With vdW-DF2, we obtain for GaAl2BN4 (space group I-42m, #121) (-2% biaxial strain in the (001) plane) an average volume per atom of 9.7 Å3/atom. With mBEEF, we obtain for MgCdSi2Sb4 (space group I-4, #82) an average volume per atom of 30.0 Å3/atom. With r²SCAN, we obtain for Sc2MoC2 (space group C2/c) an avg. NN distance at the Mo site (4 neighbors) of 2.085 Å. With DFT-LDA, we obtain for PbCrF6 (space group R-3m, #166) a net magnetization of 0.25 μB/atom. Calculations on CdSbS2Br (space group C2/m, #12) with r²SCAN yield a shortest Sb–S distance of 2.48 Å, a shortest Cd–S distance of 2.62 Å and a shortest Cd–Br distance of 2.75 Å. In experiments on BiOBr (P4/nmm), the band gap is 2.77 eV. Calculations on PbFCl-type BiOBr (on the r2SCAN+rVV10 structure) with evGW0 yield a computed band-gap energy of 3.68 eV. With r²SCAN+U, we obtain for FeInF6 (space group R-3, #148) a maximum phonon frequency of 631 cm-1, an ω_LO,max at Γ of 631 cm-1, a DOS-weighted average phonon frequency ω_av of 279 cm-1, a Debye characteristic temperature from the first moment of the phonon spectrum of 535 K, a largest frequency gap in the phonon band structure of 41 cm-1 and a ZPE of 51.9 meV per atom. Calculations on Li7Be4Mo9Si14N36 (space group Cm, #8) with r²SCAN+rVV10 yield a mass density of 4.65 g/cm^3, an energy relative to the most stable decomposition products of 4 meV per atom, a cohesive energy per atom of 5.77 eV/atom and a DOS at E_F of 0.05 per eV per atom. Calculations on BaV10O15 (space group Cmce) with r²SCAN+U yield a first moment of the normalized barium partial phonon density of states of 83 cm-1, a first moment of the normalized vanadium partial phonon density of states of 288 cm-1 and a first moment of the normalized oxygen partial phonon density of states of 451 cm-1. With r²SCAN+rVV10, we obtain for Ba6Bi3O (space group Cmc21, #36) a magnetic polarization J of 0.021 T and a DOS spin polarization at E_F of 66 %. With r²SCAN, we obtain for Ca4YSe5 (space group I4/mmm, #139) a net magnetization of 0.00 μB/atom. When CuAsS (Pnma) is measured, the volume is 19.37 Å³/atom (diffraction). Calculations on CuAsS (space group P-3m1, #164) with r²SCAN+SOC yield an average volume per atom of 19.2 Å3/atom.